{"compound": "PtNi", "space_group": "R-3m", "system": "+1.5% biaxial strain in the (10-10) plane", "method": "DFT-LDA", "average DOS within approximately ±0.2 eV of the Fermi level [states/eV per atom]": 1.648, "Fermi-surface average of vF [10⁵ m/s]": 3.091, "near-EF spin polarization [%]": -67.39, "max. atomic spin moment ms [μB]": 0.761, "expt.": "unstrained Ni0.5Pt0.5 (alloy, Fm-3m): ordered moment 0.28 μB (for Ni, magnetic diffuse neutron scattering)"}
{"compound": "OsCsTeO6", "space_group": "Imma", "method": "HSE06 hybrid DFT", "calculated minimum direct band gap [eV]": 1.86}
{"compound": "CdTl2Br2Cl2", "space_group": "Ama2", "method": "r2SCAN+rVV10", "calculated smallest same-k valence-to-conduction gap with SOC [eV]": 2.89}
{"compound": "LaRhO3 (100) deposited on BP (110)", "method": "r2SCAN+rVV10 with HSE06 band edges", "barrier height for holes going from the film to the substrate [eV]": -1.42, "barrier height for electrons going from the substrate to the film [eV]": -1.23}
{"compound": "C15H10N2O", "space_group": "P-1", "method": "r2SCAN+rVV10", "effective mass mn* for electrons 3° away from [110] [mₑ]": 3.9, "effective mass mn* for electrons 19° away from [1−10] [mₑ]": 34}
{"compound": "Fe2Ba2OSe2F2", "space_group": "I4/mmm", "method": "r2SCAN meta-GGA", "ΔE to next VB (same spin) [eV]": 0.13}
{"compound": "Ac2CN2S2", "space_group": "C2/m", "system": "at 600 K", "method": "r2SCAN meta-GGA", "median mean free path (MFP) of heat-conducting phonons [nm]": 24, "median group speed of heat-conducting phonon modes [km s⁻¹]": 2.1, "median phonon scattering time for heat-carrying modes [ps]": 11}
{"compound": "SnO2 (110) deposited on CsHgF3 (100), coincidence cell 2", "method": "r2SCAN+rVV10 with HSE06 band edges", "barrier height for holes going from the film to the substrate [eV]": -0.264, "barrier height for electrons going from the substrate to the film [eV]": 0.258}
{"compound": "Mg (0001)/NbP (101) stack, coincidence cell 3", "method": "r2SCAN+rVV10", "shortest film–substrate distance [Å]": 2.41}
{"compound": "Cd2SeTe", "space_group": "P-4m2", "system": "+1% uniaxial strain along [100]", "method": "CHGNet 0.3.0+D3(BJ) (machine-learned potential)", "lowest optical phonon frequency at Γ (imaginary shown as negative) [cm⁻¹]": 18.67}
{"compound": "MoTiW2S8", "space_group": "Pmm2", "method": "GFN1-xTB (tight binding)", "remark": "doubtful: it relaxed to a cell whose proportions differ from the given one's by over 8%", "atomic volume [A^3/atom]": 17}
{"compound": "MoSrN3", "space_group": "P1", "system": "Sr monovacancy, site 1a at 0.06 0.54 0.47, in equilibrium with the phases into which the crystal would decompose", "method": "r2SCAN with HSE06 band edges", "remark": "further charges may be stable", "formation energy at the VBM for charge state -1 [eV]": 3.50, "formation energy at the VBM for charge state -2 [eV]": 4.54}
{"compound": "In5Mg6", "space_group": "Cmmm", "method": "r2SCAN meta-GGA", "single-crystal elastic constant C44 [GPa]": 15.4, "single-crystal elastic constant C55 [GPa]": 11.8, "single-crystal elastic constant C66 [GPa]": 17.5}
{"compound": "Hf2CSn", "space_group": "R3m", "method": "HSE06 hybrid DFT", "remark": "doubtful: it includes the strain energy of another functional's geometry", "formation energy per atom [eV atom⁻¹]": -0.8}
{"compound": "HfCd2O4", "space_group": "C2/m", "method": "MACE-MPA-0+D3(BJ) (machine-learned potential)", "formation energy per atom [eV atom⁻¹]": -2.2}
{"compound": "ScTiPt6", "space_group": "P4/mmm", "method": "r2SCAN meta-GGA", "formation energy per atom [eV atom⁻¹]": -1.0}
{"compound": "PbSe (110)/Ca2Ta2O7 (110) stack", "method": "r2SCAN+rVV10", "ideal work of separation [J/m2]": 0.512, "shortest film–substrate distance [Å]": 2.26, "interfacial dipole shift [eV]": 1.32}
{"compound": "In2HgCu2SeS4", "space_group": "Cm", "method": "DFT (PBEsol)", "bulk modulus K [GPa]": 69}
{"compound": "KAgLaCl5", "space_group": "C2/c", "method": "r2SCAN+rVV10", "formation energy per atom [eV atom⁻¹]": -2.1}
{"compound": "RhPCl2", "space_group": "P3m1", "system": "atomically thin sheet, 3 layers", "method": "optB86b-vdW", "remark": "doubtful", "surface ionisation energy [eV]": 7.1}
{"compound": "Li2P2Se6", "space_group": "C2/m", "method": "r2SCAN+rVV10", "atomic volume [A^3/atom]": 25}
{"compound": "Zr2Pd2AlSb", "space_group": "I-42d", "method": "r2SCAN + SOC", "remark": "The undoped crystal's own electrons and holes change the coefficient by 10 μV/K or more up to 10¹⁹ per cm³ at 600 K and up to 10²⁰ at 900 K, and the second set's often at heavier doping and lower temperature too. Those values, of which some even have their sign reversed, hang on the gap, and on giving electrons and holes the same relaxation time. HSE06 gives these bands a gap of 0.79 eV", "intrinsic electrical conductivity divided by the relaxation time at 600 K [×10¹⁸ per Ω m s]": 0.025, "intrinsic electrical conductivity divided by the relaxation time at 900 K [×10¹⁸ per Ω m s]": 0.39}
{"compound": "AuCd-type IrMo", "method": "r2SCAN+DMFT at 600 K with a fixed double counting", "spectral weight on magnetic ions normalised to the total at the poorer edge of the DMFT energy gap, assigned 0 if there is no gap or a broad band sets it [%]": 0.00}
{"compound": "ordered Ba0.5Sr0.5MoO4", "space_group": "Pm", "system": "+0.8% biaxial strain in the (100) plane", "method": "PET-OMAD-S (machine-learned potential)", "remark": "without LO-TO splitting", "ω_max(Γ) [cm⁻¹]": 900, "expt.": "unstrained Ba0.5Sr0.5MoO4 (alloy, I41/a): highest zone-centre phonon 892 cm⁻¹ (FT-Raman)"}
{"compound": "AlNi2Pd", "space_group": "P4/mmm", "system": "at 2.5 GPa", "method": "HSE06 hybrid DFT", "lowest optical phonon frequency at Γ (imaginary shown as negative) [cm⁻¹]": 157.8}
{"compound": "MgHfH4", "space_group": "R-3m", "method": "r2SCAN meta-GGA", "atomic volume [A^3/atom]": 10}
{"compound": "Sc5Sb3(100) slab", "space_group": "Pnma", "system": "2 Sc termination above Sb", "method": "r2SCAN meta-GGA", "electron work function [eV]": 3.5}
{"compound": "FeCo3", "space_group": "P4/mmm", "method": "r2SCAN meta-GGA", "shear modulus G [GPa]": 110, "Young's modulus of elasticity [GPa]": 279, "ν": 0.27, "volumetric mass density [g cm⁻³]": 8.64, "hydrostatic bulk modulus [GPa]": 204, "universal anisotropy index A^U": 0.80}
{"compound": "MgSrBaAs2", "space_group": "Cmc21", "method": "r2SCAN+rVV10", "DOS effective mass md* of the conduction band [mₑ]": 0.63, "effective density of states at the conduction band edge at 300 K [cm^-3]": 1.3e+19, "energy separation to the next conduction band [eV]": 0.52, "hole eff. mass [mₑ]": 0.75, "mh* (DOS) [mₑ]": 0.90, "Nv at 300 K [cm^-3]": 2.1e+19}
{"compound": "Mn3V2Zr", "space_group": "P4/mmm", "method": "r2SCAN meta-GGA", "saturation magnetization [T]": 0.44, "spin polarization at the Fermi level [%]": 6}
{"compound": "ordered Al0.5Ga0.5B2", "space_group": "Immm", "method": "HSE06 hybrid DFT", "average DOS within approximately ±0.2 eV of the Fermi level [states/eV per atom]": 0.117}
{"compound": "ZrSiTe", "space_group": "P4/nmm", "system": "electrons as charge carriers", "method": "r2SCAN + SOC", "remark": "The undoped crystal's own electrons and holes change the coefficient by 10 μV/K or more up to 10²¹ per cm³ at 300 K, up to 10²¹ at 600 K and up to 10²¹ at 900 K, and the second set's often at heavier doping and lower temperature too. Those values hang on the overlap, and on giving electrons and holes the same relaxation time. r2SCAN can close a real gap. HSE06 gives these bands no gap", "S (900 K, doping 1e+18 cm⁻³) [μV/K]": -8, "S (900 K, doping 1e+19 cm⁻³) [μV/K]": -8, "S (900 K, doping 1e+20 cm⁻³) [μV/K]": -8}